YbPdIn₂ in Cmcm, No. 63, isolated Ir solute atom; r²SCAN (remark: it replaces Pd); heat of solution at saturation: -0.01 eV; change of volume: -1.9 Å³ per solute atom
HPC-Bi₂O₃; r2SCANh; theoretical least direct gap: 2.81 eV; theoretical band gap with spin-orbit coupling: 2.41 eV; density: 10.24 g/cm³; energy above competing phases: 61 meV/atom; vs expt.: Bi2O3 (bismite, P21/c): density = 9 g/cm³; Bi2O3 (phase not stated): band gap = 2.8 eV (n-type); Bi2O3 (β, tetragonal, P-421c): band gap = 2.58 eV
NaBrO₃ in P2₁3, No. 198; HSE06+D3; elastic constant C33: 65.7 GPa; elastic constant C44: 18.2 GPa; elastic constant C66: 18.2 GPa; vs expt.: C44 = 15.1 GPa (298 K, ultrasonic pulse superposition)
ZnI₂, atomically thin sheet; GGA-PBEsol; ionization energy: 6.01 eV